| formula | space group | system | functional | remark | theoretical bandgap energy [eV] | observed |
|---|---|---|---|---|---|---|
| Sc₅YN₆ | P3̄m1 | - | HSE06 | - | 0.89 | - |
| MgPbP₂ | I4̄2d | +0.8% uniaxial strain parallel to [001] | r2SCANh | - | 1.24 | - |
| Cu₂CoBr₅ | Cm | - | HSE06 | - | 0.25 | - |
| Ca2Au3Ga4Ge | P-4m2 | - | r²SCAN | - | 0.00 | - |
| Sr₃In₂Cl₈ | C2/m | - | HSE06 | - | 4.39 | - |
| molybdenum pentoxide (Mo₂O₅) | I4̄ | - | HSE06 | - | 0.00 | - |
| C₁₀H₈N₂ | P2₁/c | - | HSE06 | - | 4.03 | - |
| KLiZnSbP | P4/nmm | - | rev-vdW-DF2 | - | 0.00 | - |
| In₂GaAl₂O₆N | P6₃mc | - | HSE06 | - | 2.98 | - |
| ordered Ga₀.₂₅Al₀.₇₅N | I4̄2m | - | HSE06@PBE | - | 4.66 | Ga0.25Al0.75N (alloy, wurtzite, P63mc): band gap = 5.25 eV (film, 300 K, deep-UV photoluminescence) |
| AuGaCl4 | P-1 | - | r2SCAN+D3(BJ) | - | 2.99 | - |
| Al₅PBi₂Sb₂ | I4̄m2 | - | PBEsol | - | 0.30 | - |
| Sn2Zn2Se3Te | Cm | - | HSEsol | - | 0.71 | - |
| ordered Mg₀.₅Zn₀.₅ZrPt₂ | R3̄m | R3̄m site ordering, fraction of unlike pairs = 100% | r2SCAN-L | - | 0.00 | - |
| Sr₂RuGa | R3m | at 3 GPa | r²SCAN | - | 0.00 | - |
| Ta₂SbO₆F | Imma | - | G0W0 with spin-orbit coupling | - | 3.53 | - |
| NaCl-type ytterbium monosulfide | - | - | HSE06 | - | 0.63 | band gap = 1.0 eV (approximate value) |
| Ti₃VN₄ | Cmmm | - | r²SCAN | - | 0.00 | - |
| C₂N₂Se₃ | Pnma | at 2 GPa | DD-r2SCANH | - | 3.47 | - |
| Ba₃Sn₂Sb₄ | C2/c | - | r2SCAN+rVV10 | - | 0.39 | - |
| CsDySiS₄ | P2₁2₁2₁ | - | HSE06 | 4f levels left out | 3.92 | - |
| Ta₃Co₄Cu | Pmmm | - | PBEsol | - | 0.00 | - |
| infinite-layer SrCuO2 | P4/mmm | - | r2SCAN+U | - | 0.66 | SrCuO2 (phase not stated): optical gap = 1.8 eV (charge-transfer gap) |
| O1-NiO2 | P-3m1 | - | HSE06 | - | 2.49 | - |